Computed values

Calculations on LiCd2AlSe4 (I-42m) with N12 yield an E$_{form}$ of -0.74 eV atom⁻¹.
Calculations on MgIn2O4 (Cm) with r2SCAN yield a hole effective mass along the a axis of 2.8 m0 and a hole effective mass along the b axis of 5.5 m0.
Calculations on Ba$_{6}$F$_{3}$NP$_{2}$ (C2/m) with r²SCAN+rVV10 yield a n(Ba 5p) per atom summed over filled states of 6.0, an occupied Ba 5p band centre relative to the VBM of -12.86 eV, a n(P 3p) per atom summed over filled states of 4.8, an occupied P 3p band centre relative to the VBM of -0.55 eV, a n(N 2p) per atom summed over filled states of 4.7 and an occupied N 2p band centre relative to the VBM of -0.68 eV.
Calculations on CrCuMg$_{14}$ (Amm2) with r2SCAN yield a N(E$_{F}$) of 0.33 per eV per atom.
With r²SCAN+rVV10, we obtain for a randomly substituted solid solution of Sr$_{2.25}$Ca$_{0.75}$SiO (Pnma) a volume of 24.1 A^3/atom.
Calculations on Pt$_{2}$Si$_{2}$Sr (P4/nmm) with r2SCAN yield an E$_{form}$ of -0.97 eV atom⁻¹.
With r2SCAN, we obtain for CoMo$_{2}$S$_{4}$ (C2/c) a largest magnetic moment from the spin density integrated over an atomic sphere of 2.14 μ_B and a ΔE (lowest non-altermagnetic order minus lowest altermagnetic order) of -3.7 meV per magnetic atom. In experiments on CoMo2S4 (Cc), the ordered moment is 2.14 μB (for Co, at a low temperature, by neutron diffraction, on a powder).
With PBEsol, we obtain for YAlSi (I41md) a DOS within ~0.2 eV of E$_{F}$ of 0.126 states/eV per atom.
Calculations on S$_{5}$SbScSn (Pnma) with r²SCAN+rVV10 yield an E$_{form}$ of -0.95 eV atom⁻¹.
Calculations on S$_{\mathrm{i}}$ in FeGeSi$_{30}$ (P1) with r²SCAN, against HSE06's band edges yield a donor energy level below the bottom of the conduction band of 0.78 eV, an acceptor ionisation energy (E$_{A}$ − E$_{V}$) of 0.71 eV and an ionization energy of the deepest defect level, measured from the nearer band edge of 0.52 eV.
Calculations on Cu$_{5}$Nb (F$\bar{4}$3m) (at 6 GPa) with r2SCAN (remark: without LO-TO splitting) yield a highest-frequency Γ mode without LO–TO splitting of 414 cm-1.
Calculations on Cl$_{4}$SrZn (I4$_{1}$/a) (at 300 K) with r²SCAN+rVV10 yield a frequency below which phonons contribute 50% of κ$_{L}$ of 37 cm-1 and a frequency below which phonons contribute 90% of κ$_{L}$ of 116 cm-1.